formula, space group, case, theory, remark, result, lab value
rhombohedral WS2, -, at a pressure of 2 GPa, rev-vdW-DF2, -, minimum optical phonon frequency ω_min at the Γ point (imaginary modes negative) 295.6 cm^-1; Tr(κL)/3 at 300 K 122.6 W/(m·K); basal-plane (⊥ c) lattice thermal conductivity at T = 300 K 180.6 W/(m·K); lattice thermal conductivity κL along c at 300 K 6.767 W/(m·K); average lattice thermal conductivity of the isotopically pure crystal at 300 K 172.1 W/(m·K), "WS2 (P63/mmc) at ambient pressure: thermal conductivity = 53 W/(m K) (bilayer), thermal conductivity = 124 W/(m K) (in the basal plane, 295 K), thermal conductivity = 2.9 W/(m K) (along c, 295 K, frequency-domain thermoreflectance)"
FrK2F3, P-3m1, +1.2% uniaxial strain along [0001], SG4, -, minimum optical phonon frequency ω_min at the Γ point (imaginary modes negative) 47.18 cm^-1; average high-frequency dielectric constant 2.245; zero-frequency electronic refractive index (directional average) 1.498; extraordinary minus ordinary refractive index -0.035, -
TiNbAu intermetallic, P4/nmm, +1.6% strain applied along the [100] axis, DFT-PBEsol, -, minimum optical phonon frequency ω_min at the Γ point (imaginary modes negative) 81.66 cm^-1, -
TaNbMoAu intermetallic, F-43m, -, DFT-PBEsol, -, minimum optical phonon frequency ω_min at the Γ point (imaginary modes negative) 117.1 cm^-1, -
LaPdP, F-43m, -, DFT-PBEsol, -, minimum optical phonon frequency ω_min at the Γ point (imaginary modes negative) 115.7 cm^-1; extraordinary minus ordinary refractive index 0.000, -
Na6OSe2, P-3m1, -, r2SCAN+D4, -, minimum optical phonon frequency ω_min at the Γ point (imaginary modes negative) -59.62 cm^-1; average high-frequency dielectric constant 3.853; zero-frequency electronic refractive index (directional average) 1.963; extraordinary minus ordinary refractive index 0.024, -
Cu3NbSeTe3, R3m, -, PET-OMAD-S (machine-learned potential), -, minimum optical phonon frequency ω_min at the Γ point (imaginary modes negative) 56.93 cm^-1, -
TlSbF4, C2, -, SevenNet-l3i5 (machine-learned potential), doubtful: it relaxed to a cell whose proportions differ from the given one's by over 8%, minimum optical phonon frequency ω_min at the Γ point (imaginary modes negative) 39.35 cm^-1, -
strontium silver oxide SrAgO2, P4/mmm, -0.8% strain applied along the [001] axis, DFT-HSE06, -, minimum optical phonon frequency ω_min at the Γ point (imaginary modes negative) 102.8 cm^-1, -
strontium niobium oxide Sr2Nb2O7, C2/m, -, DFT-r2SCAN, -, minimum optical phonon frequency ω_min at the Γ point (imaginary modes negative) 86.33 cm^-1, -
W2Co3Al intermetallic, Cmmm, "-3.6% equibiaxial strain in (001), other strain components zero", DFT-PBEsol, -, minimum optical phonon frequency ω_min at the Γ point (imaginary modes negative) 81.53 cm^-1, -
francium scandium telluride FrScTe2, P6_3/mmc, -, DFT-r2SCAN, -, minimum optical phonon frequency ω_min at the Γ point (imaginary modes negative) 30.30 cm^-1; average high-frequency dielectric constant 7.121; zero-frequency electronic refractive index (directional average) 2.669, -